Computed values

r2SCAN+U run on MnPCl7 (space group P63) finished: density = 2.21 g cm⁻³
DFT (r2SCAN) run on intermetallic Li4Ni3Zn3 (space group R3m) finished: B_0 = 81 GPa, G-modulus = 32 GPa, Young's modulus = 85 GPa
DFT (r2SCAN) run on AgPbMgF5 (space group C2/c) finished: heat of formation = -2.69 eV/atom
hybrid DFT (HSE06) run on Hg2GeTe4 (space group I-42m) finished: calculated band-gap energy = 0.05 eV; vs experimental value: Hg2GeTe4 (I-4): band gap 0.4 eV (polycrystal, Goldsmid-Sharp estimate from the measured Seebeck maximum)
DFT (PBE) run on HfIr3B (hafnium iridium boride) (space group Pm-3m) finished: density = 17.63 g cm⁻³, formation energy with respect to competing phases = 187 meV atom⁻¹, energy of cohesion = 7.52 eV/atom, total density of states (TDOS) at E_F = 0.07 per eV per atom
hybrid DFT (HSE06) run on Tl2PdS2 (thallium palladium sulfide) (space group Pbam) finished: calculated E_g (direct) = 1.20 eV, calculated E_g^SOC = 0.46 eV
r2SCAN+U run on manganese(III) fluoride (space group C2/c) finished: heat of formation = -2.77 eV/atom; vs experimental value: formation enthalpy -1071.1 kJ/mol (298 K)
a test of r2SCAN+U's magnetic order (no splitting calculated) run on spinel cobalt(II,III) oxide finished: mean AM spin splitting at the HSE06 level = 0.000 eV
hybrid DFT (HSE06) run on TlAuBr4 (thallium gold bromide) (space group C2/m) finished: calculated band-gap energy = 1.05 eV
PET-MAD-S 1.6 (machine-learned potential) run on zinc-blende aluminum arsenide, +1% strain along [001], no Poisson relaxation finished: energy difference ΔE with respect to the unstrained lattice = 0.778 meV atom⁻¹, uniaxial stress σ (positive in tension) = 1.059 GPa
r2SCAN run on Mg-doped CuAlO2 (10^19.6 cm⁻³) grown at 350 °C with an anion share of 1 and a Cu share of 1 finished: log₁₀ of the free-hole density n_h in cm⁻³ = 17.10, acceptor depth = 0.541 eV, supersaturation of the dopant = -0.364 eV
r2SCAN+D3(BJ) run on intermetallic Li2AuGa (110) (space group F-43m), film thickness 4.4 Å (remark: doubtful) finished: work function φ = 3.10 eV